According to HSE06 hybrid DFT, rhombohedral Ba3LaBiS6 in R-3c, rhombohedral has a computed E_g of 2.8 eV.

According to GGA-PBEsol, TaPt2S4Te2 in C2/m (+1.5% biaxial strain in the (001) plane) has a computed E_g of 0.0 eV.

According to HSE06 hybrid DFT, trigonal PbVTeO6 in P-31c, trigonal has a computed E_g of 2.9 eV.

According to r2SCAN meta-GGA, Ba2Ca3InAl5 in P-6m2 has a computed E_g of 0.0 eV.

According to r2SCAN meta-GGA, tetragonal LaPd2Al9 in I4_1/amd, tetragonal has a computed E_g of 0.0 eV.

At the r2SCAN+SOC level, the monoclinic Nb2Ti3C5(100) surface in C2/m, monoclinic (thickness t = 13.3 Å) shows a computed E_g of 0.0 eV.

According to DD-r2SCANH, C2H8FN4O4P in Cc (-2.4% uniaxial strain along [001], other dimensions held) has a computed E_g of 9.2 eV.

According to r2SCAN meta-GGA, monoclinic VCrSe4 in P2/m, monoclinic has a computed E_g of 0.0 eV.

According to r2SCAN+rVV10, trigonal CaMg5Bi4 in P-3m1, trigonal (remark: without spin-orbit coupling) has a computed E_g of 0.5 eV.

At the HSE06 hybrid DFT level, orthorhombic K2ZrF6 in Cmcm, orthorhombic shows a computed E_g of 8.2 eV.

According to PBEsol+DMFT, monoclinic MnAu6Ag2 in C2/m, monoclinic has a computed E_g of 0.0 eV.

According to DD-RSH-CAM with spin-orbit coupling, tetragonal Tl2TeBr6 in P4/mnc, tetragonal (r2SCAN+rVV10 optimized structure) has a computed E_g of 3.0 eV. As measured, it has an optical gap of 2.06 eV (optical).

At the r2SCAN+rVV10 level, orthorhombic TmYAg2Te4 in Cmm2, orthorhombic (remark: 4f levels left out) shows a computed E_g of 1.0 eV.

At the HSE06 hybrid DFT level, rhombohedral MgAl10O16 in R3m, rhombohedral (uniaxially strained by -0.8% along [1-100]) shows a computed E_g of 6.6 eV.

At the r2SCAN+rVV10 level, Li2CeAcSe4 in P2/m shows a computed E_g of 0.8 eV.

According to HSE06 hybrid DFT, rhombohedral PaOI in R-3m, rhombohedral has a computed E_g of 0.7 eV.

At the G0W0 with spin-orbit coupling level, monoclinic LaPSe4 in P2_1/m, monoclinic shows a computed E_g of 2.3 eV.

At the HSE06 hybrid DFT level, RbCaBr3 in Pnma shows a computed E_g of 6.0 eV.

According to HSE06 hybrid DFT, tetragonal ordered W0.125Mo0.875 in I4/mmm, tetragonal has a computed E_g of 0.0 eV.

At the HSE06 hybrid DFT level, rhombohedral Cs2KMo3F12 in R-3m, rhombohedral shows a computed E_g of 3.3 eV.

At the HSE06 hybrid DFT level, tetragonal GaBi in P4/nmm, tetragonal (constrained to the InBi lattice) shows a computed E_g of 0.0 eV.

At the HSE06 hybrid DFT level, NbS2Br2 in C2/m shows a computed E_g of 2.3 eV.

At the HSE06 hybrid DFT level, trigonal In2Sn7 in P-31m, trigonal shows a computed E_g of 0.0 eV.

According to HSE06 hybrid DFT, hexagonal InCr3Te3 in P6_3/m, hexagonal has a computed E_g of 0.9 eV.